Calculated properties

RPBE gives tetragonal La3Si2 (space group P4/mbm) a lattice constant a of 7.997 Å and a lattice constant c of 4.492 Å. When it is measured, a = 7.87, c = 4.5 Å.

vdW-DF2 gives D019 Mg3Cd a lattice constant a of 6.395 Å and a lattice constant c of 5.183 Å. Experiment gives it a = 6.26, c = 5.07 Å (DO19).

rVV10 gives orthorhombic calcium silicon nitride a lattice constant a of 5.165 Å, a lattice constant b of 10.278 Å and a lattice constant c of 14.915 Å. In experiments on it, a = 5.123, b = 10.207, c = 14.823 Å (150 K, X-ray diffraction, on the paper's own axes).

HSE06+D3 predicts that monoclinic CF2OS (space group P2_1/c) has a lattice constant a of 5.809 Å, a lattice constant b of 9.362 Å, a lattice constant c of 6.703 Å, a density of 1.983 g/cm³, a mean distance to the nearest neighbour of 1.381 Å and a β of the conventional cell of 115.7 °.